According to r²SCAN, Ir9Sc2Ta (P4/mmm) has a permittivity at 633 nm (ε1) of 1.2 and a permittivity at 633 nm (ε2) of 25. At the GGA-PBEsol level, MnAl6Pb2 (P-62m) shows a lowest optical phonon at the zone centre (negative if imaginary) of 43.26 cm⁻¹. At the r2SCAN+rVV10 level, Br2IU (Cmcm) shows an energy above hull of 9 meV/atom, a cohesive energy of 4.20 eV/atom, a density of 6.73 g/cm³ and a formation energy with spin-orbit coupling of -1.542 eV/atom. According to r2SCAN+U+rVV10 shifted to the HSE06 gap, AgCl6Tl2V (C2/m) has a calculated onset above band gap of 0.11 eV, an onset of direct absorption at 10 per μm of 4.17 eV, a direct absorption at 589 nm of 0.00 per μm and an efficiency of an ideal solar cell 0.5 μm thick by direct absorption of 5.1 %. At the r2SCAN+rVV10 level, Bi2NiY6 (P-62m) shows a resistivity times mean free path along worst axis of 71.6 ×10⁻¹⁶ Ω m² and a spin polarisation of current of 65 %. According to r²SCAN, IrMoRh2 (Amm2) has a states at the Fermi level per eV per atom of its element (Mo 4d) of 0.69, a states at the Fermi level per eV per atom of its element (Rh 4d) of 0.76 and a states at the Fermi level per eV per atom of its element (Ir 5d) of 0.58. At the r2SCAN+rVV10 level, As2Cu3Ga5Te6 (I-43m) shows a net magnetic moment of 0.00 μB per atom. According to r2SCAN+D3(BJ)-ATM, a tellurium dopant on a chlorine site (TeCl) (1-fold site) in K4Ru2OCl10 (potassium μ-oxo-bis(pentachlororuthenate(IV))) (I4/mmm) (1/20 substitution) has a net spin moment of the cell of 1 μB and a largest spin moment on one atom of 0.918 μB. According to r²SCAN, Ba2O8V2Zn (P2_1/c) has a volume of 15.4 Å³ per atom. In the lab, it shows a volume of 15.12 Å³/atom (diffraction). At the r²SCAN level, BNiRh2 (Pnma) shows a resistivity times mean free path along worst axis of 17.1 ×10⁻¹⁶ Ω m² and a spin polarisation of current of 38 %. According to r²SCAN, Al4Cu5 (I4/mmm) (remark: metallic, and in good metals electrons carry most of the heat) has a bulk over shear modulus of 2.60, a longitudinal sound speed of 5.73 km/s, a transverse sound speed of 2.89 km/s, a mean sound speed of 3.24 km/s, a Debye temperature of 412 K and a minimum lattice thermal conductivity of 1.2 W/(m K). At the r²SCAN level, Rh2Si (Fm-3m) shows an absorption of a small sphere in water (400 to 700 nm) of 27 μm²/μm³ and an absorption of a small sphere in water (700 to 1350 nm) of 4.0 μm²/μm³.